Calculated properties

Formula	Space group	System	Theory	Remark	Result	experimental value
HfCuNiAl	F-43m, cubic	-	PBEsol	-	calculated band gap 0.00 eV	-
4H-silicon carbide	P63mc, hexagonal	Al(Si)–P(C) center	r²SCAN	-	lowest energy found relative to the nearest pair (charge 0, 3.15 Å apart) -0.11 eV; lowest energy found relative to the nearest pair (charge 0, 3.61 Å apart) 0.05 eV; lowest energy found relative to the nearest pair (charge 0, 4.4 Å apart) 0.14 eV	-
Ca2AuN(010)	Cmcm, orthorhombic	top layer Au, then Ca	r²SCAN	-	work function 3.99 eV	-
wurtzite aluminum nitride	-	Ge(Al)–Zr(Al) center	HSE06	-	transition level above valence band (+2/0) 3.89 eV; transition level below conduction band (+2/0) 1.71 eV; transition level above valence band (0/-1) 4.49 eV; transition level below conduction band (0/-1) 1.11 eV	-
Cs2SrCl4	Pbam, orthorhombic	-	r²SCAN+rVV10	-	energy above hull 33 meV/atom; cohesive energy 3.82 eV/atom; density 3.18 g/cm³	-
CdZnSn2As4	I-4, tetragonal	-	r²SCAN+rVV10	without LO-TO splitting	highest zone-center phonon 236 cm⁻¹	-
RbGaAl2Br8	R-3	-	r²SCAN+rVV10	-	electron density of states mass 0.55 m_e; effective density of conduction states at 300 K 1e+19 per cm³; distance to the next conduction band 0.46 eV; hole mass 3.3 m_e; hole density of states mass 8.7 m_e; effective density of valence states at 300 K 6.4e+20 per cm³	-
Nb4WMo	Cmmm	-	r²SCAN	-	shear modulus 48.7 GPa; Young's modulus 135 GPa; Poisson ratio 0.39; density 10.5 g/cm³; hydrostatic bulk modulus 207 GPa; universal anisotropy index 1.4	-
Ba2SrAs4	Fdd2, orthorhombic	-	r²SCAN + SOC	-	r2SCAN gap with the coupling 0.79 eV	-
Y3TaN4	Cmmm, orthorhombic	-	r²SCAN	-	daylight through a 10 nm film 85 %; width of hyperbolic range 0.00 eV; mean interband ε2 from 800 to 2500 nm 10	-
NiTi4Te8	C2/m, monoclinic	-	r²SCAN+rVV10	-	largest spin moment within a sphere 0.40 μB	-
MnNbOF5·4H2O	P21, monoclinic	-	r²SCAN+U+rVV10	-	field gradient Vzz (Mn) 1.46 ×10²¹ V/m²; field gradient's asymmetry (Mn) 0.65; quadrupole coupling size (Mn) 11.7 MHz; highest NQR line (Mn) 3.27 MHz; field gradient Vzz (Nb) -12.5 ×10²¹ V/m²; field gradient's asymmetry (Nb) 0.11	-
BaSrPt8B2	P6/mmm, hexagonal	-	r²SCAN	-	quadrupole coupling size (Sr) 62.8 MHz; highest NQR line (Sr) 10.5 MHz; field gradient's asymmetry (B) 0.00	-
LaPtCuSn2	P4/nmm, tetragonal	-	r²SCAN	-	plasma frequency 4.95 eV; rms Fermi velocity 7.38 ×10⁵ m/s; resistivity times mean free path 15.5 ×10⁻¹⁶ Ω m²; lowest plasma frequency 3.97 eV; highest plasma frequency 5.38 eV; resistivity times mean free path along best axis 13.1 ×10⁻¹⁶ Ω m²	-
CaZrNbIr2	I-4m2	-	r²SCAN	-	states at the Fermi level per eV per atom of its element (Ca 3d) 0.26; states at the Fermi level per eV per atom of its element (Zr 4d) 0.54; states at the Fermi level per eV per atom of its element (Nb 4d) 0.90; states at the Fermi level per eV per atom of its element (Ir 5d) 0.20	-
hcp Ag	P63/mmc	-	HSE06	-	density of states within about 0.4 eV of the Fermi level 0.252 states/eV per atom; highest zone-centre vibration of the computed cell 156.9 cm⁻¹	-
FeNi5B6	Amm2, orthorhombic	-	HISS	-	density of states within about 0.4 eV of the Fermi level 0.173 states/eV per atom; spin polarisation near the Fermi level 7.14 %; largest spin moment on one atom 2.427 μB	-
Ba3SrTa2O9	P63/mmc	-	r²SCAN	-	electrons per atom (filled shells, Ba 5p) 5.9; band centre from the valence band top (filled shells, Ba 5p) -11.07 eV; electrons per atom (filled shells, Ta 5d) 2.5; band centre from the valence band top (filled shells, Ta 5d) -3.18 eV; electrons per atom (filled shells, O 2p) 5.1; band centre from the valence band top (filled shells, O 2p) -1.79 eV	-
LiCa3SbO6	R-3c, rhombohedral	p-type transport	r²SCAN + SOC	-	Seebeck coefficient at 300 K (doping 1e+18 per cm³) 761 μV/K; Seebeck coefficient at 300 K (doping 1e+19 per cm³) 562 μV/K; Seebeck coefficient at 300 K (doping 1e+20 per cm³) 365 μV/K; Seebeck coefficient at 300 K (doping 1e+21 per cm³) 177 μV/K	-
Ti5FeCo6	Immm, orthorhombic	-	r²SCAN	-	volume 13.0 Å³ per atom	-
Sb2Se3	P21/c	-	r²SCAN	-	r2SCAN gap without the coupling 1.14 eV	Sb2Se3 (orthorhombic, Pnma): band gap 1.2 eV
BaZn2(BO3)2(011)	P212121, orthorhombic	top layer Zn, then BO4, from the bulk band edges	HSE06	-	surface electron affinity 1.85 eV	-
Ni2Pd	I4/mmm, tetragonal	-	r²SCAN	-	formation energy 0.04 eV per atom	-
In2ZnSiTe4	I-42m, tetragonal	-	r²SCAN	-	highest zone-centre vibration of the computed cell 344.1 cm⁻¹	-
SrMnAgP	P4/nmm, tetragonal	-	r²SCAN	-	unscreened plasma energy of free electrons 1.90 eV; least unscreened plasma energy over polarisations 1.32 eV; lowest plasmon 12.15 eV; sunlight absorbed by an opaque piece 55 %; daylight through a 10 nm film 49 %; width of hyperbolic range 0.00 eV	-
AgCd2GaSe2S2	Cm	-	r²SCAN and r²SCAN+rVV10	-	electronic permittivity 6.95; ionic permittivity 3.89; refractive index 2.64; birefringence 0.101; reflectance below the gap 0.202; electronic polarisability 31.3 Å³ per formula unit	-
nitronium nitrate (nitrogen pentoxide)	P63/mmc, hexagonal	-	HSE06	-	calculated band gap 3.17 eV	-
Mg3RhGa2	Immm, orthorhombic	under uniaxial strain of +1% in the [100] direction	MACE-MPA-0 (machine-learned potential)	doubtful: it relaxed to a cell whose proportions differ from the given one's by over 8%	volume 18.3 Å³ per atom	-
N	P42/mnm	-	MGGAC	-	calculated band gap 7.63 eV	N2 (Pa-3): optical gap 8.5 eV (film, 6 K, VUV absorption)
Ba4P2O	Cmce, orthorhombic	-	r²SCAN+rVV10	-	gap slope with pressure -35.7 meV/GPa; calculated gap slope with log volume 1.58 eV; calculated least direct gap slope with log volume 1.58 eV; hydrostatic bulk modulus 44.2 GPa	-
barium zirconate (BaZrO3)	R-3c, rhombohedral	(10-10) surface, 6.8 Å slab	PBEsol	-	surface electron affinity 1.65 eV	-
a-IGTO (Sn:Ga:In = 73:17:10)	-	-	r²SCAN+rVV10	a learned potential made the glass	electronic dielectric constant 4.18; static dielectric constant 14.1	-